Computed values

Compound & Space group & System & Functional & Remark & Result & experiment \\
\hline
Mg-Cu compound MgCu$_{3}$ & #221 & - & r²SCAN & - & √⟨v_F²⟩ 11.23 10⁵ m/s; ħω_p,a 8.75 eV; plasma frequency ω$_{p}$ along b 8.75 eV; plasma frequency along the c axis 8.75 eV & - \\
yttrium manganese rhodium silicide YMnRhSi$_{2}$ & #119 & - & r²SCAN & - & cell volume per atom 16.4 Å3/atom & - \\
HP2-SiS2 & P21/c & N on S's site, site 4e at 0.41 0.14 0.58 & r2SCAN with HSE06 band edges & - & (+1/0) thermodynamic transition level above the valence band edge 0.87 eV; donor ionization energy (+1/0) 2.99 eV; acceptor ionization energy (0/−1) 1.29 eV; (0/−1) thermodynamic transition level below the conduction band edge 2.57 eV & - \\
omega-phase Ti & - & uniaxially strained by +2.4% along [1$\bar{1}$00] & HSE & - & minimum optical phonon frequency ω$_{min}$ at the Γ point (imaginary modes negative) 50.31 cm-1 & - \\
TiTaNiAl5 & P4/mmm & - & r²SCAN & - & transverse acoustic velocity v$_{T}$ in polycrystalline form 3.801 km/s; elastic Debye temperature θ$_{D}$ 507.6 K & - \\
calcium phosphide CaP$_{2}$ & #14 & - & r2SCAN + SOC & - & valence-band spin splitting 0.00 meV; valence-band spin-splitting constant 0.00 eV Å; CB spin splitting 0.00 meV; linear spin-splitting coefficient of the conduction band 0.00 eV Å & - \\
scandium(III) sulfide (001)/SrMg$_{2}$As$_{2}$(0001) interface & - & - & r2SCAN+rVV10 & - & W$_{sep}$ 0.748 J/m2; closest atomic contact across the interface 2.44 angstrom; dipole potential step across the interface 0.481 eV & - \\
CuAu-I ordered InGaAs2 & P-4m2 & Ga vacancy & r2SCAN+rVV10 with HSE06 band edges & further charges may be stable & (+1/−3) thermodynamic transition level above the valence band edge 0.54 eV; (+1/−3) thermodynamic transition level below the conduction band edge 0.16 eV & - \\
L12 Pt$_{3}$Zn & #221 & - & r²SCAN & - & phonon contribution to the Helmholtz free energy (T = 50 K) 22 meV atom⁻¹; phonon contribution to the Helmholtz free energy (T = 100 K) 16 meV atom⁻¹; phonon contribution to the Helmholtz free energy (T = 200 K) -9 meV atom⁻¹; phonon contribution to the Helmholtz free energy (T = 298 K) -46 meV atom⁻¹; phonon contribution to the Helmholtz free energy (T = 600 K) -203 meV atom⁻¹; phonon contribution to the Helmholtz free energy (T = 1000 K) -471 meV atom⁻¹ & - \\
lead tantalum selenide PbTaSe$_{2}$ & #187 & - & r²SCAN & metallic, and in good metals electrons carry most of the heat & B/G 2.73; longitudinal acoustic velocity 3.25 km/s; v$_{t}$ 1.61 km/s; average sound velocity 1.81 km/s; T$_{D}$ 185 K; minimum lattice thermal conductivity 0.43 W/mK & Debye temperature 161 K (from the low-temperature heat capacity, on a single crystal) \\
C8H12O2 & P21/c & - & r2SCAN+rVV10 & - & number of electrons in occupied 2p states per C atom 2.8; occupied C 2p band centre relative to the VBM -4.84 eV; number of electrons in occupied 1s states per H atom 0.7; occupied H 1s band centre relative to the VBM -5.24 eV; number of electrons in occupied 2p states per O atom 4.4; occupied O 2p band centre relative to the VBM -3.55 eV & - \\
Sc2NiRhAl4 & Amm2 & - & r²SCAN & - & plasma frequency 3.90 eV; root-mean-square Fermi velocity 4.02 ×10⁵ m/s; ρλ 14.2 ×10⁻¹⁶ Ω m²; minimum unscreened plasma frequency 3.10 eV; maximum plasma frequency 4.60 eV; ρ$_{0λ}$ along the best axis 11.0 ×10⁻¹⁶ Ω m² & - \\
sodium lead chromium chloride NaPbCrCl$_{6}$ & #163 & - & r2SCAN+U+rVV10 & - & m* of holes parallel to the (001) plane 6.3 m0; m$_{h}$* along c 8.4 m0 & - \\
BaAl2O4 & P6322 & holes & HSE06 + SOC & - & thermoelectric power (TEP) at 600 K with doping of 1e+18 per cubic centimetre 822 μV/K; thermoelectric power (TEP) at 600 K with doping of 1e+19 per cubic centimetre 624 μV/K; thermoelectric power (TEP) at 600 K with doping of 1e+20 per cubic centimetre 425 μV/K; thermoelectric power (TEP) at 600 K with doping of 1e+21 per cubic centimetre 224 μV/K & - \\
magnesium palladium iridium oxide MgPdIr$_{2}$O$_{6}$ & #65 & - & r²SCAN & - & C$_{abs}$/V of a small sphere in water (400–700 nm) 7.7 μm²/μm³; C$_{abs}$/V of a small sphere in water (700–1350 nm) 8.9 μm²/μm³ & - \\
pyrite-type MgTe$_{2}$ (110) & #205 & outermost layer MgTe$_{2}$ (out of Mg$_{2}$Te$_{2}$), subsurface Te, from the bulk band edges & HSE & - & surface electron affinity (EA) 3.71 eV & - \\
rubidium erbium zinc sulfide RbErZnS$_{3}$ & #63 & - & r2SCAN+rVV10 & - & ΔE$_{f}$ -1.78 eV atom⁻¹ & - \\
ZrCu5 & F-43m & - & r²SCAN & - & dimensionless electron–phonon coupling (EPC) strength λ 0.47; relative contribution of the three lowest phonon branches to λ 25 %; superconducting transition temperature 0.83 K; superconducting Tc from anisotropic theory 1.0 K; T$_{c}$^McMillan 0.93 K; Tc (Allen-Dynes) 0.95 K & - \\
SrCuTeF & P4/nmm & - & r2SCAN shifted to the HSE06 gap & - & RI (long-wavelength limit) 2.45; ion-clamped dielectric constant 6.02; n(589 nm) 2.63; birefringence Δn at long wavelengths 0.139; Δn at 589 nm 0.203; photon energy hν at the 1 per micron onset of direct absorption 2.92 eV & - \\
Ti-V-Ru compound Ti$_{3}$VRu$_{4}$ & #47 & - & r²SCAN & - & bulk modulus K 233 GPa & - \\
melilite-type Y$_{2}$Be$_{2}$GeO$_{7}$ & - & - & r²SCAN & - & centroid of the Y-projected phonon DOS 181 cm-1; centroid of the Be-projected phonon DOS 694 cm-1; centroid of the Ge-projected phonon DOS 315 cm-1; centroid of the O-projected phonon DOS 478 cm-1 & - \\
YAu11Ga & C2/m & - & r²SCAN & - & unscreened free-carrier plasma energy ħω_p 4.99 eV; smallest principal Drude plasma energy ħω_p 4.27 eV; localized surface plasmon resonance quality factor −ε$_{1}$/ε$_{2}$ at 633 nm 0.89; solar absorptance at zero transmittance 30 %; visible light transmittance of a 10 nm film 34 %; hyperbolic window width 0.00 eV & - \\
Ni6IrZn3 & P21/m & - & r²SCAN & - & DOS(E$_{F}$) 0.73 per eV per atom & - \\
VReS3Te & P3m1 & - & rVV10 & - & bulk modulus K 57 GPa & - \\
Ti-Zn-Ga compound Ti$_{6}$ZnGa & #200 & - & GGA-PBEsol & - & electronic DOS in a window of about ±0.2 eV centered on the Fermi energy 0.807 states/eV per atom & - \\
Ta$_{4}$AlGeC$_{2}$ & #187 & - & r²SCAN & - & theoretical energy gap 0.00 eV & - \\
BaP4Te2 & Pnma & - & r2SCAN+rVV10 & - & theoretical direct gap E$_{g}$,dir with spin-orbit coupling included 1.41 eV & - \\
yttrium bismuth telluride Y$_{3}$BiTe$_{2}$ & #12 & - & GGA-PBEsol & - & cell volume per atom 28.9 Å3/atom & - \\
InAl$_{4}$AsSb$_{4}$ & #160 & uniaxially strained by -1.5% along [11$\bar{2}$0] & r²SCAN & - & minimum optical phonon frequency ω$_{min}$ at the Γ point (imaginary modes negative) 31.54 cm-1 & - \\
silver indium telluride AgInTe$_{2}$ & #33 & - & r2SCAN+rVV10 shifted to the HSE06 gap & - & refractive index for 589 nm light polarised parallel to the a-axis 3.33; b-axis refractive index at 589 nm 3.34; index of refraction for c-polarized light (589 nm) 3.30 & AgInTe2 (chalcopyrite, I-42d): refractive index 3.4 \\
CuO & P21/c & - & r2SCAN+U with independent particles and r2SCAN+U's gap & - & variation of the optical absorption onset with polarisation 0.14 eV; ε$_{∞}$ (IPA) 7.76; α at λ = 589 nm 15.42 per μm; photovoltaic efficiency limit for an absorber thickness of 30 nm 15.3 % & CuO (C2/c): electronic permittivity 6.45 (polycrystal, ellipsometry) \\
manganese ruthenium zinc phosphide Mn$_{3}$Ru$_{3}$ZnP$_{4}$ & #187 & (0001) face, outermost layer Ru$_{3}$P$_{3}$, subsurface Mn$_{3}$ZnP & r²SCAN & - & workfunction 5.13 eV & - \\